BiICl₄ in C2/c
functional: r²SCAN+rVV10
Bi-site Vzz: 10.5 ×10²¹ V/m²
quadrupole asymmetry parameter for bismuth: 0.51
absolute value of the nuclear quadrupole coupling constant of bismuth: 108 MHz
highest pure quadrupole resonance frequency of bismuth: 17.5 MHz
I-site Vzz: 178 ×10²¹ V/m²
quadrupole asymmetry parameter for iodine: 0.02

RbAgO₂ in Cmcm, temperature: 300, carriers: electrons, doping: 19
functional: AMSET in r²SCAN
AMSET-calculated electron mobility μe at 300 K: 3 cm² V⁻¹ s⁻¹
AMSET-predicted Seebeck coefficient α at 300 K for 10¹⁹ cm⁻³ electron doping: -435 μV/K
n-type PF_max at 300 K calculated with AMSET: 8.2 μW/(cm K²)

InSnBr₂F in P2₁/m
functional: r²SCAN+rVV10
energy above the convex hull: 45 meV atom⁻¹
cohesion energy: 3.24 eV atom⁻¹
ρ_calc: 5.01 g/cm3
energy of formation including the spin-orbit interaction: -1.239 eV atom⁻¹

Fm-3m CsH(110) on P42/nmc ZrO2(100)
functional: r²SCAN+rVV10
ideal work of separation: 1.26 J/m^2
minimum distance across the interface d_min: 2.14 Å
interface dipole potential step ΔV: -2.66 eV

ScVCu₄Al₂ in I4₁/amd
functional: r2SCAN meta-GGA
largest sphere-integrated spin magnetic moment: 1.74 μ_B

KLi₂As in Pmmn
functional: r2SCAN meta-GGA
closest Li–As contact distance: 2.60 Å
closest K–Li contact distance: 3.38 Å

P-4m2 AlInP₂(100) [zincblende (110)]/I-42d ZnSnAs₂(110) stack
functional: HSE06 hybrid DFT
remark: not checked against measurements
valence-band edge of AlInP₂ above that of ZnSnAs₂: -0.82 eV
conduction-band edge of AlInP₂ above that of ZnSnAs₂: 0.71 eV

scheelite lutetium orthovanadate, +1.6% [100] uniaxial strain
functional: HSE06 hybrid DFT
calculated band-gap energy: 4.1 eV
expt.: unstrained LuVO4 (I41/amd): band gap = 3.76 eV (optical absorption)